DFT results

* molybdenum(IV) sulfide (MoS2) [#194], V_S defect, in the growth that favours it most: r²SCAN+rVV10 with HSE06 band edges (remark: The perfect crystal gains by a distortion that a defect or a carrier set off in another calculation, so it is probably unstable at 0 K, and these numbers are for the undistorted form) formation energy with Fermi level in mid gap 1.64 eV
* mercury thioindate (HgIn2S4) [#227]: DFT (LDA) volume 22 Å³ per atom [measured: volume = 22.57 Å³/atom (diffraction)]
* BaSi2O4(OH)2·2H2O [P21/c]: DFT (r2SCAN) electrons per atom (filled shells, Ba 5p) 5.9, band centre from the valence band top (filled shells, Ba 5p) -9.64 eV, electrons per atom (filled shells, H 1s) 0.4, band centre from the valence band top (filled shells, H 1s) -6.22 eV, electrons per atom (filled shells, Si 3p) 0.9, band centre from the valence band top (filled shells, Si 3p) -4.18 eV
* S2Sb2Se [#166]: SCAN (remark: doubtful: it includes the strain energy of another functional's geometry) formation energy -0.2 eV per atom